DFT results

[r2SCAN+U] cubic Mg₆MnO₈ [Fm-3m, no. 225]: rms vibrational amplitude of magnesium along a single axis at T = 0 K = 0.048 angstrom, rms vibrational amplitude of manganese along a single axis at T = 0 K = 0.033 angstrom, rms vibrational amplitude of oxygen along a single axis at T = 0 K = 0.050 angstrom
[PBEsol] orthorhombic Sc₄Sb₃S [Cmmm, no. 65] (remark: without LO-TO splitting): maximum zone-center phonon frequency (no LO-TO splitting) = 263 cm-1
[r2SCAN+U] triclinic Mg₄Fe₈(PO₄)(SO₄)₇F₈ [P1, no. 1]: ρ_calc = 3.36 g/cc, energy relative to the most stable decomposition products = 55 meV/atom
[r2SCAN shifted to the HSE06 gap] MgTa2Rh3Sb3 [Cc]: theoretical energy difference ΔE (absorption onset minus band gap) = 0.45 eV, direct absorption edge (α = 10 μm⁻¹) = 2.26 eV, 589 nm absorption coefficient due to k-conserving transitions = 3.1 per μm, ideal PCE at 0.5 μm absorber thickness (direct transitions only) = 18.4 %
[r²SCAN] orthorhombic Mg₅Pd [Cmmm, no. 65]: R at λ = 450 nm = 79 %, R at λ = 550 nm = 79 %, R at λ = 633 nm = 76 %, R at λ = 650 nm = 74 %
[PBEsol] rhombohedral RuPt [R-3m, no. 166]: DOS near EF (about ±0.4 eV) = 1.289 states/eV per atom
[r2SCAN+rVV10] monoclinic La₆SbSe₅ [C2/m, no. 12]: L* value = 50, colour parameter a* = -9, CIELAB b* = -8, C* (CIELAB color) = 12
[r2SCAN and r2SCAN+rVV10] monoclinic Hg₂CdS₃ [Cc, no. 9]: ε(0) = 17.0
[Boltzmann equation in r2SCAN, with Ca's mass set to 87.6] orthorhombic CaTeO₄ [Pbcn, no. 60], temperature: 300, mass of: Ca, mass: 87.6: orientation-averaged phonon thermal conductivity at room temperature from the Boltzmann transport equation using r²SCAN and a modified mass for one element = 5.00 W/(m·K), largest eigenvalue of κ_lat (r2SCAN, phonon BTE, T = 300 K, one element's mass altered) = 6.96 W/(m·K), smallest principal component of the lattice thermal conductivity tensor at room temperature from the Boltzmann transport equation with r²SCAN and a modified mass for one element = 3.43 W/(m·K), κ_lat anisotropy ratio (max/min) at room temperature from the r2SCAN phonon BTE with mass substitution on a single element = 2.03, κ_lat (avg., isotopically pure, 300 K, r2SCAN-BTE, mass of one element modified) = 5.08 W/(m·K), average frequency-normalised phonon broadening at room temperature from Boltzmann transport in r2SCAN with a modified mass for one element = 1.49 %
[r²SCAN] triclinic La₃(BO₃)S₃ [P-1, no. 2], at 600 kelvin: median phonon MFP for thermal transport = 18 nm, median vg (heat carriers) = 2.6 km/s, median phonon lifetime (heat-carrying modes) = 5.7 ps
[r²SCAN] rhombohedral Ti₂SnS [R3m, no. 160]: electronic density of states at the Fermi level N(EF) = 0.58 per eV per atom
[r²SCAN] cubic LiPtAl₂ [Fm-3m, no. 225]: distance between the nearest lithium and aluminum atoms = 2.62 angstrom, distance between the nearest platinum and aluminum atoms = 2.62 angstrom
[G₀W₀@r2SCAN (with r2SCAN's spin-orbit coupling added)] tetragonal ZnPtS₂ [P4₂/mmc, no. 131]: theoretical direct bandgap Eg,dir (G0W0 with SOC) = 2.49 eV, theoretical G0W0+SOC direct–fundamental gap difference = 0.75 eV
[HSE06+SOC] Ag2SnSeS2 [Cmc21]: undoped Seebeck coefficient α at 600 K (scattering rate ∝ DOS) = -846 uV/K, undoped Seebeck coefficient α at 900 K (scattering rate ∝ DOS) = -549 uV/K
[r2SCAN+rVV10] Ba2Cd2Sb3 [C2/m]: modulus of rigidity = 23.6 GPa, Young's modulus of elasticity = 59.0 GPa, ν = 0.25, ρ_calc = 6.07 g/cc, modulus of hydrostatic compression = 38.8 GPa, universal anisotropy index A^U = 0.39
[HSE06] KCu2PS4 [P3221]: theoretical energy gap = 2.95 eV
[r2SCAN+rVV10] orthorhombic La₄As₂SeS [Imma, no. 74]: width of the photon-energy range with hyperbolic dispersion = 0.00 eV, average imaginary part of the interband relative permittivity (800–2500 nm) = 0.58
[r²SCAN] monoclinic Eu₃Ga₂ [C2/c, no. 15]: ρλ along the worst axis = 54.1 ×10⁻¹⁶ Ω m²
[HSE06] tetragonal Ca₃Co(SeO₃)₄ [I4₁/a, no. 88]: theoretical minimum vertical gap between the valence and conduction bands = 4.74 eV
[LDA] trigonal CaMg₈Y₃ [P3m1, no. 156], Cᵢ× center, periodic cell with 36 atoms: DOS near EF (about ±0.4 eV) = 0.909 states/eV per atom
[r2SCAN+D4] α-P₄S₃ [Pnma, no. 62]: volume per atom = 24.8 A^3/atom [experiment: volume = 24.29 Å³/atom (diffraction)]
[r²SCAN] hexagonal Y₃NiAlS₇ [P6₃, no. 173]: electron occupation of the 4d subshell per yttrium atom = 1.7, electron occupation of the 3d subshell per nickel atom = 8.5, centroid of the occupied Ni 3d PDOS (E_VBM = 0) = -2.22 eV, electron occupation of the 3p subshell per aluminum atom = 1.6, electron occupation of the 3p subshell per sulfur atom = 4.8, centroid of the occupied S 3p PDOS (E_VBM = 0) = -2.50 eV
[r2SCAN+SOC] MnRe2O8 [C2/m]: magneto-crystalline anisotropy energy density K_MCA = 0.13 MJ/m³, magnetic anisotropy ΔE = 0.13 meV per magnetic atom
[r2SCAN+rVV10] monoclinic Sr₂InBiP [P2₁/m, no. 11]: electronic density of states at the Fermi level N(EF) = 0.41 per eV per atom
[r2SCAN with HSE06 band edges] yttrium aluminium monoclinic (Y₄Al₂O₉), Hᵢ center, defect formation energy minimized over growth conditions (remark: further charges may be stable): formation energy with the Fermi level at midgap = 0.55 eV
[LDA] monoclinic ZnCdTaN₃ [Cm, no. 8], 2/2 superlattice (remark: doubtful: it includes the strain energy of another functional's geometry): formation energy = -0.80 eV/atom
[r2SCAN with HSE06 band edges] tetragonal In₂MoO₆ [P4₂/mnm, no. 136], Inᵢ center (remark: further charges may be stable): 0–0 transition energy for hole capture starting from charge state +2 = 2.00 eV, dFC (hole capture, initial charge state +2) = 0.63 eV, average vibrational quantum for hole capture by a center of charge +2 = 74 meV, HR factor S, lower limit (h⁺ capture, charge state +2) = 8.5, classical NMP hole-capture barrier (initial charge state +2) = 0.74 eV, emission maximum assuming radiative hole capture by a center of charge +2 = 1.37 eV
[DD-PBE0] SrPtO3 [P63mc], on the lattice of SrNiO3: theoretical energy gap = 2.17 eV
[r2SCAN+rVV10] rhombohedral Ca₂NiZn [R3m, no. 160]: theoretical energy gap = 0.00 eV
[r²SCAN] Hf4Co2Ga5 [P2/m]: distance between the nearest cobalt and gallium atoms = 2.54 angstrom, distance between the nearest hafnium and cobalt atoms = 2.56 angstrom, nearest-neighbour spacing d(Ga–Ga) = 2.64 angstrom
[r²SCAN] orthorhombic ZnInCrSe₄ [Imma, no. 74]: electron effective mass along b = 0.55 m_0, conduction-band effective mass along a = 0.96 m_0, me* along c = 2.4 m_0
[HSE06] orthorhombic TiMoNi₂Al₄ [Pmm2, no. 25]: volume per atom = 13.8 A^3/atom